First-principles data

Q: What does G0W0 from r2SCAN give for BiCd2O2(AsO4) (space group Cmc21)?
A: The calculated band gap by G0W0 is 3.82 eV.

Task: estimate the G0W0 for the filled bands (from r2SCAN, with r2SCAN's spin-orbit coupling) result for NaCl-type SrO.
Answer: calculated band gap by G0W0 5.60 eV, width of the top group of valence bands by G0W0 2.31 eV, calculated excess of G0W0's gap over the width of the top valence bands 3.29 eV, depth of the outer core band under the valence top by G0W0 14.08 eV, empty range above the outer core band 11.77 eV and calculated excess of G0W0's gap over the outer core band's depth -8.48 eV
As measured, it has a band gap of 5.8 eV.

Q: What does G0W0 from r2SCAN give for LiAlSe2 (space group Pna21, orthorhombic)?
A: The calculated band gap by G0W0 is 5.06 eV.
Experimentally, it has a band gap of 3.6 eV (powder, optical band gap).

Q: What does G0W0 from r2SCAN give for orthorhombic BeSiN2?
A: The calculated band gap by G0W0 is 7.41 eV.